Computed values

Mg$_3$CuGa$_{12}$ (P4/mmm, no. 123) by r2SCAN -> number of 3d electrons per copper atom in filled states 9.7, copper 3d band centre (filled states only, Fermi level at zero) -3.25 eV, number of 4s electrons per gallium atom in filled states 1.3, gallium 4s band centre (filled states only, Fermi level at zero) -5.68 eV, number of 4p electrons per gallium atom in filled states 2.2, gallium 4p band centre (filled states only, Fermi level at zero) -4.10 eV
Cu$_2$InO$_4$ (I4$_1$/a, no. 88) by r2SCAN -> incompressibility 175 GPa
Mg$_2$SSe (P$\bar{4}$m2, no. 115) by LDA -> V/N 23.5 A^3/atom
Zr$_2$Cu (I4/mmm, no. 139), dilute Mn impurity by r2SCAN (remark: it replaces Cu; with a chemical potential of -0.38 eV for the replaced atom) -> dissolution energy from the elemental solute 0.42 eV
mu-Ta$_6$Fe$_7$, (0001)-oriented surface, terminated by 3 Fe over Ta by r2SCAN -> work function Φ 4.87 eV
In$_5$As$_3$Se$_3$ (Pmm2, no. 25) by r²SCAN+rVV10 and r²SCAN -> average electronic dielectric constant 9.13
Ta3ZrW2 (P4/mmm), +2% uniaxial strain along [001] by PET-OMAD-S (machine-learned potential) (remark: without LO-TO splitting) -> maximum zone-center phonon frequency (no LO-TO splitting) 180 cm-1
In$_4$GaAlP$_2$As$_4$ (P1, no. 1) by MACE-MPA-0 (machine-learned potential) -> arithmetic mean of the Voigt and Reuss shear moduli 27.13 GPa, Hill-averaged Young's modulus 70.79 GPa, highest Gamma-point phonon wavenumber of the calculated cell 354.9 cm-1, ΔH$_{mix}$ relative to Ga$_5$AlP$_2$As$_4$ (R3) and In$_5$AlP$_2$As$_4$ (R3) 9.376 meV per atom, ν$_{VRH}$ 0.305, empirically estimated Vickers hardness 4.097 GPa
cubic ye'elimite (Ca4Al6O12(SO4)) (I-43m) by r2SCAN -> principal component of the electric field gradient at the calcium site 3.70 ×10²¹ V/m², Ca-site field-gradient asymmetry parameter 0.00, unsigned quadrupole coupling constant (QCC) of Ca 3.65 MHz, Ca NQR frequency ν$_{NQR}$ (highest line) 0.782 MHz, principal component of the electric field gradient at the aluminum site 1.61 ×10²¹ V/m², Al-site field-gradient asymmetry parameter 0.00
Sr$_2$RuGa (R3m, no. 160), +0.75% equibiaxial strain in (0001) by r2SCAN -> a-axis lattice constant 4.304 Å, c-axis lattice parameter 24.91 Å, calculated density 4.313 g/cm3, average nearest-neighbor distance ⟨d$_{NN}$⟩ 2.868 Å, distance from ruthenium to the closest atom in its first coordination shell 2.485 Å, longest center-to-vertex distance in the Ru coordination polyhedron 2.485 Å
Ca3ZrSi2O9 (P21/c), (10-1) surface by r2SCAN -> E$_{surf}$ 1.12 J/m²
HfZrO4 (P21) by r2SCAN -> fixed-lattice dE_VBM/dT at 300 K 0.37 meV/K, fixed-lattice zero-point renormalisation of the valence band edge 259 meV, valence band edge shift at 300 K (fixed lattice) 316 meV
Cu₄HoIn (F4̄3m), (100) surface plane, top layer Ho, then 2 Cu and, on the other side, top layer 2 Cu, then In by r2SCAN -> average surface energy 1.66 J/m², average tensile surface stress (τ$_{11}$ + τ$_{22}$)/2 2.3 N/m
Mg$_3$InN (Pm$\bar{3}$m, no. 221), (100)-oriented surface by r2SCAN -> E$_{surf}$ 0.76 J/m²
Ni$_3$Sn$_4$ (C2/m, no. 12) by HSE06 -> formation energy -0.26 eV atom⁻¹; vs lab value: formation enthalpy -168 kJ/mol
V$_2$CrNi$_9$ (P4/mmm, no. 123) by r²SCAN + spin-orbit coupling -> m$_L$(V) with spins along the c direction -0.010 Bohr magnetons, V orbital moment for magnetization along the a axis -0.008 Bohr magnetons
NaSr3NbO6 (R-3c), gap: HSE06 by the Bethe-Salpeter equation (on r²SCAN's bands) -> E$_b$^BSE (lowest singlet exciton) 1.262 eV, splitting between the lowest singlet and the lowest bright exciton 189 meV, E(first non-dark singlet) − E(S$_1$) 179 meV, total oscillator strength of the first bright excitonic transition 0.15 per nm³, oscillator strength f of the lowest-energy bright exciton, maximized over light polarization 0.2 per nm³, E(S$_1$) − E(T$_1$) 262.3 meV
PtAlTaO$_6$ (P4$_2$nm, no. 102), holes in the valence band by HSE06 + spin-orbit coupling -> 300 K Seebeck coefficient when doped to 1e+18 carriers per cubic centimeter 745 μV K⁻¹, 300 K Seebeck coefficient when doped to 1e+19 carriers per cubic centimeter 547 μV K⁻¹, 300 K Seebeck coefficient when doped to 1e+20 carriers per cubic centimeter 348 μV K⁻¹, 300 K Seebeck coefficient when doped to 1e+21 carriers per cubic centimeter 149 μV K⁻¹
BaCuO$_2$ (Cmcm, no. 63) by r2SCAN -> elastic constant C$_{44}$ 31.7 GPa, elastic constant C$_{55}$ 13.6 GPa, elastic constant C$_{66}$ 35.3 GPa
Ca$_3$P$_2$ (C2/m, no. 12), holes in the valence band by HSE06 + spin-orbit coupling -> (PF/τ)_max (300 K) 11 ×10¹⁰ W/(m K² s), (PF/τ)_max (600 K) 15 ×10¹⁰ W/(m K² s), (PF/τ)_max (900 K) 18 ×10¹⁰ W/(m K² s)
rock-salt CaO (Fm-3m), O vacancy, in the growth that favours it most by r²SCAN with HSE06 band edges (remark: further charges may be stable) -> formation energy at the VBM for charge state +2 -5.13 eV, formation energy at the VBM for charge state +1 -3.00 eV, formation energy at the VBM for charge state 0 0.92 eV
CaGa$_2$O$_4$ (Fd$\bar{3}$m, no. 227) by r2SCAN (remark: without LO-TO splitting) -> maximum zone-center phonon frequency (no LO-TO splitting) 711 cm-1
YMg$_2$ (Fd$\bar{3}$m, no. 227) by r2SCAN -> partial DOS of Y 4d states at E$_F$ per eV and Y atom 1.81
Si3C4P (P-43m) by PBEsol -> calculated band gap E$_g$ 0.00 eV
NH$_4$GdP$_4$O$_{12}$ (C2/c, no. 15) by r2SCAN -> modulus of rigidity (G) 33.0 GPa, elastic modulus 76.7 GPa, lateral contraction ratio ν 0.16, calculated density 3.38 g/cm3, bulk modulus B 37.0 GPa, universal elastic anisotropy (A$_U$) 0.36
AlGeSe (R$\bar{3}$m, no. 166) by r²SCAN+rVV10 and r²SCAN -> conduction-band Fröhlich electron–phonon coupling constant 0.321, e⁻ polaron binding energy 13 meV, m*$_{pol}$ (electron) 0.58 m₀
SrCa$_3$Hf$_4$O$_{12}$ (Pm, no. 6), $\mathrm{Li_{Sr}}$ by HSE06 -> transition level (-1/+1) above E$_v$ 0.75 eV, transition level (-1/+1) below E$_c$ 5.32 eV
RbK2TaSe4 (I-42m) by r2SCAN -> average high-frequency dielectric constant 3.473, orientationally averaged refractive index in the long-wavelength limit 1.864, birefringence (n$_e$ − n$_o$) -0.023
W$_3$Fe$_3$N (Fd$\bar{3}$m, no. 227), (110)-oriented surface, terminated by a half layer of Fe over 2 W and, on the other side, terminated by a half layer of Fe over W$_2$Fe$_3$N by r2SCAN -> average surface energy 2.80 J/m², average tensile surface stress (τ$_{11}$ + τ$_{22}$)/2 2.5 N/m
BaGe$_6$N$_8$ (Imm2, no. 44), electron carriers by HSE06 + spin-orbit coupling -> 300 K Seebeck coefficient when doped to 1e+18 carriers per cubic centimeter -527 μV K⁻¹, 300 K Seebeck coefficient when doped to 1e+19 carriers per cubic centimeter -331 μV K⁻¹, 300 K Seebeck coefficient when doped to 1e+20 carriers per cubic centimeter -153 μV K⁻¹, 300 K Seebeck coefficient when doped to 1e+21 carriers per cubic centimeter -51 μV K⁻¹
Hg$_2$SeIBr (C2/m, no. 12) by r²SCAN+rVV10 -> ΔE$_{hull}$ 52 meV per atom, E$_{coh}$ per atom 1.78 eV atom⁻¹, calculated density 7.00 g/cm3, formation enthalpy with spin-orbit coupling -0.356 eV atom⁻¹
Ag (100) deposited on ZnTe (100) by r²SCAN+rVV10 with HSE06 band edges (remark: this method failed a lab check: a barrier's change between two metals on one substrate) -> n-type Schottky barrier 1.28 eV, p-type Schottky barrier 0.76 eV